Calculations on 6R-tantalum disulfide with r2SCAN+rVV10 yield a bulk modulus (K) of 37.9 GPa.
Calculations on monolayer MoSi2N4 on V(110) with r2SCAN+rVV10 yield an unrelaxed W_sep of 1.05 J m-2, an interlayer spacing at the contact of 2.28 Å, a work function Φ of the contact of 5.12 eV and a change in vacuum level upon adsorption of the 2D material of -1.62 eV.
Calculations on tenorite (cupric oxide) with PBE yield a magnetic moment per atom of 0.00 μB per atom.
With PBEsol, we obtain for Zn2SiTe4 [I-42m] a single-crystal elastic constant C33 of 47.91 GPa, a single-crystal elastic constant C44 of 29.35 GPa, a highest Gamma-point phonon wavenumber of the calculated cell of 350.8 cm-1, a Poisson's ratio νH in the Hill approximation of 0.260, a polycrystalline longitudinal sound velocity of 3.275 km s⁻¹ and a polycrystalline transverse sound velocity of 1.865 km s⁻¹.
Measurements on Co3CdN (Pm-3m) find a volume of 11.34 Å³/atom (diffraction). With r²SCAN, we obtain for Co3CdN [Pm-3m] a volume per atom of 11.2 Å3/atom.
Calculations on tetragonal Au4RhMg5 [No. 123] with r²SCAN yield a CIELAB lightness L* of 92, a CIELAB a* of 0.00, a b* value of 4 and a C*ab of 4.
With r²SCAN, we obtain for orthorhombic Sm3SbO7 [No. 63] a 1D u_rms(Sm) at 0 K of 0.033 Å, a 1D u_rms(Sb) at 0 K of 0.028 Å and a 1D u_rms(O) at 0 K of 0.057 Å.
With r²SCAN, we obtain for monoclinic Ru2As3P [No. 6] an energy of the nonpolar reference structure relative to the polar phase of 531 meV/atom.
With r²SCAN, we obtain for tetragonal Ni4La2P3 [No. 119] an imaginary dielectric function ε2 (interband only) at 0.5 eV of 16, an imaginary dielectric function ε2 (interband only) at 0.75 eV of 27, an imaginary dielectric function ε2 (interband only) at 1 eV of 32, an imaginary dielectric function ε2 (interband only) at 1.25 eV of 29, an imaginary dielectric function ε2 (interband only) at 1.5 eV of 20 and an imaginary dielectric function ε2 (interband only) at 2 eV of 17.
Calculations on chalcopyrite SnMgSb2 with PBEsol yield an electron effective mass m* of 0.04 m_0.
Calculations on orthorhombic Pt2Mg5Sr [No. 71] with r²SCAN yield a Pt 5d orbital occupancy per atom of 9.6 and a DOS-weighted average of E − EF over occupied Pt 5d states of -3.34 eV.
With PBEsol, we obtain for tetragonal Cu2CoSrO4 [No. 123] a magnetic moment per atom of 0.21 μB per atom.
Calculations on C17H14CoN2O4 [P-1] with r2SCAN+rVV10 yield a magnetic moment at the Co site of 2.55 μB.
Calculations on a (20-1)-oriented monoclinic AuRh3La6 surface [No. 11] with r²SCAN yield a γ_surf of 0.64 J m-2.
With r²SCAN, we obtain for tetragonal ZnPd7P2 [No. 139] a shortest Pd–P bond length of 2.36 Å and a shortest Pd–Zn bond length of 2.78 Å.
Calculations on a nitrogen substitutional on selenium in hexagonal MoW2Se2S4 [No. 187] with r2SCAN+rVV10 with HSE06 band edges yield a number of unpaired electrons per defect of charge 0 of 1 and a number of unpaired electrons per defect of charge -1 of 0.00.
With r2SCAN+rVV10, we obtain for amorphous silicon oxynitride (SiO1.854N0.098) (remark: a learned potential made the glass; the cells have voids) a mass per unit volume of 2.29 g/cm3.
Calculations on monoclinic ZnCa2AsN [No. 11] with r²SCAN yield a 11 component of the elastic stiffness tensor in Voigt notation of 121 GPa, a 12 component of the elastic stiffness tensor in Voigt notation of 43.3 GPa, a 13 component of the elastic stiffness tensor in Voigt notation of 37.8 GPa, a 22 component of the elastic stiffness tensor in Voigt notation of 166 GPa, a 23 component of the elastic stiffness tensor in Voigt notation of 26.0 GPa and a 33 component of the elastic stiffness tensor in Voigt notation of 102 GPa.
Calculations on Y3Ir2Cu2Si4 [Immm] with r²SCAN yield a computed VBM–CBM gap of 0.00 eV.
Calculations on Ti6In2P [P-62m] with LDA (remark: doubtful: it includes the strain energy of another functional's geometry) yield a formation enthalpy of -0.51 eV atom⁻¹.
Calculations on orthorhombic NbTaZr2Ge2 [No. 71] (+3% equibiaxial strain in (001), other strain components zero) with HSE06 (remark: without LO-TO splitting) yield a top zone-centre optical mode of 244 cm-1.
With r²SCAN, we obtain for Zr2Ni2Zn3 [C2/m] a Zr 4d partial density of states at the Fermi level per eV per Zr atom of 1.06, a Ni 3d partial density of states at the Fermi level per eV per Ni atom of 0.40 and a Zn 3d partial density of states at the Fermi level per eV per Zn atom of 0.014.
Calculations on Sr4Sn3O10 [I4/mmm] (+2.4% biaxial strain in the (100) plane, other dimensions held) with r2SCAN+rVV10 yield a computed smallest direct gap of 2.528 eV.
Calculations on a (001)-oriented tetragonal Al2Cu3Au surface [No. 141] (11.5 Å thick) with PET-OMat-S (machine-learned potential) yield a γ_surf of 1.52 J m-2.